{"formula": "ReTeS", "sg": "No. 216", "case": "T = 600 K", "xc": "r²SCAN", "cubic forces at classical thermal displacements percent of harmonic": 18, "four phonon percent of heat carrying phonons scattering": 4, "tunnelling percent of conductivity": 1}
{"formula": "K₆Hg₃O", "sg": "No. 12", "case": "pressure: 2 GPa", "xc": "HSE06", "calculated band gap [eV]": 0.00}
{"formula": "monoclinic AlNbO₄", "sg": "No. 12", "case": "F_O defect, atomic position 4i: 0.14, 0, 0.03", "xc": "r2SCAN with HSE06 band edges", "zero phonon line (hole capture at charge 0) [eV]": 4.01, "relaxation energy (hole capture at charge 0) [eV]": 0.64, "mean phonon energy (hole capture at charge 0) [meV]": 98, "lower bound on the Huang Rhys factor (hole capture at charge 0)": 6.5, "classical barrier to nonradiative capture (hole capture at charge 0) [eV]": 4.39, "emission peak if radiative (hole capture at charge 0) [eV]": 3.36}
{"formula": "PbSnO₃", "sg": "No. 12", "xc": "rev-vdW-DF2", "volume [Å³/atom]": 15.7, "measured": "PbSnO3 (Fd-3m): volume 15.39 Å³/atom (diffraction)"}
{"formula": "LaIr2", "sg": "Fd-3m", "xc": "GGA-PBE", "energy of formation [eV/atom]": -0.71}
{"formula": "CaYIn₂Te₄", "sg": "No. 10", "xc": "r2SCAN+rVV10", "elastic constant (C46) [GPa]": 11.5}
{"formula": "interface of InₓAl₁₋ₓP (x = 0.25) with GaAs₁₋ₓSbₓ (x = 0.0625) on GaAs(001)", "xc": "HSE06 + SOC", "electron barrier from the first layer into the second [eV]": 0.0277, "hole barrier from the first layer into the second [eV]": -0.943, "calculated first layer's gap [eV]": 2.05, "calculated second layer's gap [eV]": 1.13}
{"formula": "ordered GaAs₀.₅Sb₀.₅", "sg": "No. 1", "case": "Sn_As defect (site 2 of 2), 1 in every 8 substituted", "xc": "LDA", "substitution energy [eV]": 1.03}
{"formula": "KY(SeO₃)₂", "sg": "No. 62", "xc": "r²SCAN", "highest polar longitudinal frequency [cm-1]": 878}
{"formula": "ordered Si₁.₅Ge₀.₅C₃", "sg": "No. 8", "xc": "GGA-PBEsol", "lowest optical phonon at the zone centre (negative if imaginary) [cm⁻¹]": 160.9}
{"formula": "R3c BiFeO3(11-20) on P4mm BaTiO3(110)", "xc": "r2SCAN+rVV10 with HSE06 band edges", "valence offset (film less substrate) [eV]": 0.537, "conduction offset (film less substrate) [eV]": 0.633}
{"formula": "CaLaAl", "sg": "R-3m", "xc": "r²SCAN", "quadrupole coupling size (La) [MHz]": 11.0, "highest NQR line (La) [MHz]": 2.35, "field gradient Vzz (Al) [×10²¹ V/m²]": 0.62, "field gradient's asymmetry (Al)": 0.00, "quadrupole coupling size (Al) [MHz]": 2.19, "highest NQR line (Al) [MHz]": 0.658}
{"formula": "wurtzite BN", "xc": "r2SCAN+rVV10", "calculated band gap [eV]": 5.69, "measured": "BN (hexagonal, P63/mmc): band gap 5.96 eV"}
{"formula": "alpha-quartz GeO₂", "sg": "No. 152", "xc": "r²SCAN", "energy above hull [meV/atom]": 58, "cohesive energy [eV/atom]": 4.95, "density [g/cm³]": 4.26, "measured": "cohesive energy 4.9094 eV per atom (hexagonal, 0 K), density 4.228 g/cm³ (α-quartz type, 298 K)"}
{"formula": "La₂B₃C₂", "sg": "No. 10", "xc": "r²SCAN", "states at the Fermi level [per eV per atom]": 0.37}
{"formula": "ordered Ba₀.₃₇₅Sr₀.₆₂₅", "sg": "No. 65", "xc": "r²SCAN", "electrons per atom (filled shells, Ba 5p)": 6.0, "band centre from the Fermi level (filled shells, Ba 5p) [eV]": -14.77}
{"formula": "AgTaS₃", "sg": "No. 63", "xc": "HSE06 + SOC", "undoped carriers of each sign (300 K) [per cm³]": 3.4e+15, "undoped carriers of each sign (600 K) [per cm³]": 5.3e+17, "undoped carriers of each sign (900 K) [per cm³]": 3.9e+18}
{"formula": "ordered LaBiTe₀.₅Se₀.₅", "sg": "No. 99", "xc": "r2SCAN+rVV10", "mean Bader basin volume (La) [Å³]": 23.0, "mean Bader basin volume (Bi) [Å³]": 33.4, "mean Bader basin volume (Te) [Å³]": 38.6, "mean Bader basin volume (Se) [Å³]": 34.8}
{"formula": "La₃MnGaS₇", "sg": "No. 173", "case": "T = 600 K", "xc": "r²SCAN", "lattice thermal conductivity [W/(m K)]": 1.0, "isotopically pure lattice thermal conductivity [W/(m K)]": 1.0, "lattice thermal conductivity in 100 nm grains [W/(m K)]": 0.85, "lattice thermal diffusivity [mm²/s]": 0.59, "isochoric heat capacity [MJ/(m³ K)]": 1.76, "heat capacity weighted anharmonic linewidth percent of frequency": 6.0}
{"formula": "Tl₂NiF₄", "sg": "No. 139", "xc": "r2SCAN+U", "calculated band gap [eV]": 3.74}
{"formula": "LiCd₂GaS₄", "sg": "No. 82", "case": "biaxially strained by +4.5% in the (001) plane, cell otherwise fixed", "xc": "GGA-PBEsol", "calculated band gap [eV]": 1.53}
{"formula": "Ca₄Zn₃Ga₅", "sg": "No. 6", "xc": "r²SCAN", "states at the Fermi level per eV per atom of its element (Ca 3d)": 0.33, "states at the Fermi level per eV per atom of its element (Zn 3d)": 0.012, "states at the Fermi level per eV per atom of its element (Ga 4s)": 0.025, "states at the Fermi level per eV per atom of its element (Ga 4p)": 0.42}
{"formula": "La3Ni2Cu4", "sg": "C2/m", "xc": "r²SCAN", "plasma frequency [eV]": 3.98, "rms Fermi velocity [×10⁵ m/s]": 3.99, "resistivity times mean free path [×10⁻¹⁶ Ω m²]": 13.5, "lowest plasma frequency [eV]": 3.51, "highest plasma frequency [eV]": 4.20, "resistivity times mean free path along best axis [×10⁻¹⁶ Ω m²]": 11.9}
{"formula": "CaMgRhIn₃", "sg": "No. 51", "xc": "r²SCAN", "electrons per atom (filled shells, Rh 4d)": 8.6, "band centre from the Fermi level (filled shells, Rh 4d) [eV]": -2.17, "electrons per atom (filled shells, In 5s)": 1.3, "band centre from the Fermi level (filled shells, In 5s) [eV]": -5.56, "electrons per atom (filled shells, In 5p)": 2.5, "band centre from the Fermi level (filled shells, In 5p) [eV]": -2.50}
{"formula": "GdAu2Zn3", "sg": "P6/mmm", "xc": "r²SCAN", "colour CIELAB (L*)": 78, "colour CIELAB (a*)": 5, "colour CIELAB (b*)": 10, "colour CIELAB (C*)": 11}
{"formula": "ZnGaAlSe₄", "sg": "No. 82", "case": "holes", "xc": "HSE06 + SOC", "highest power factor over relaxation time (300 K) [×10¹⁰ W/(m K² s)]": 11, "highest power factor over relaxation time (600 K) [×10¹⁰ W/(m K² s)]": 35, "highest power factor over relaxation time (900 K) [×10¹⁰ W/(m K² s)]": 54}
{"formula": "K2AsTe2", "sg": "Pnma", "xc": "r2SCAN + SOC", "r2SCAN gap with the coupling [eV]": 1.19}
{"formula": "Y₃Ag₂Al₃ (001) surface", "sg": "No. 63", "case": "outermost layer YAl, subsurface Y and, on the other side, outermost layer Y, subsurface Ag", "xc": "r²SCAN", "mean surface energy [J/m²]": 1.21, "mean tensile surface stress averaged over directions [N/m]": 0.6}
{"formula": "Y₂AgAuTe", "sg": "No. 187", "case": "pressure: 6 GPa", "xc": "GGA-PBEsol", "change in volume [%]": -6.867}
{"formula": "AlTiSbO₆", "sg": "No. 102", "case": "temperature: 300", "xc": "r2SCAN+U", "lattice thermal conductivity along c at 300 K by the Boltzmann equation in r2SCAN+U [W/(m K)]": 18.46}
{"formula": "Sr₂YSbO₆", "sg": "No. 14", "case": "temperature: 300", "xc": "Boltzmann equation in r2SCAN", "mean lattice thermal conductivity in r2SCAN at 300 K [W/(m K)]": 3.37, "lattice thermal conductivity in its worst direction at 300 K by the Boltzmann equation in r2SCAN [W/(m K)]": 3.24, "ratio of the best direction's lattice thermal conductivity to the worst's at 300 K by the Boltzmann equation in r2SCAN": 1.10, "mean width of the phonons, as a share of their frequency, at 300 K by the Boltzmann equation in r2SCAN [%]": 2.50, "share of the lattice thermal conductivity that is tunnelling between modes at 300 K by the Boltzmann equation in r2SCAN [%]": 12.00}
{"formula": "SrAcOsO₆", "sg": "No. 163", "xc": "HSE06", "sizes of the largest moments within atomic spheres (Os) [μB]": 0.43}